First-principles data

orthorhombic Fe₂OCl₄ (Cmc2₁) | PBE+U | largest atomic moment 3.46 μB | magnetisation 0.00 T | lead of parallel spins over the best other order -234 meV per magnetic atom
orthorhombic KCaBr₂Cl (Cmcm) | r2SCAN+rVV10 | net moment 0.00 μB per atom
trigonal ThPb (P312) | the learned potential PET-MAD, at its own relaxed structure and not DFT's | volume in a learned potential, at its own relaxed structure 30.46 Å³ per atom | formation energy in a learned potential, at its own relaxed structures -0.510 eV per atom | energy above rivals in a learned potential, at its own relaxed structures 10 meV per atom [measured: ThPb (I41/amd): volume = 29.15 Å³/atom (diffraction)]
hexagonal CaPd₂H₂ (P6/mmm) | r2SCAN | density 6.43 g/cm³ | cohesive energy 3.43 eV/atom | states at Fermi level 0.234 per eV per atom
rhombohedral manganic fluoride (R3̄m) | r2SCAN+U | net moment 0.00 μB per atom
cubic ordered Ti₃Al₀.₅In₀.₅C (Fm3̄m) | PET-MAD-S 1.6 (machine-learned potential) | energy of formation -0.70 eV per atom
cubic LiTlS (P2₁3) | r2SCAN | energy of formation -0.89 eV per atom
sulvanite-type Cu3TaS4 (P-43m) | r2SCAN | calculated Kane energy of the transition across the least direct gap 0.02 eV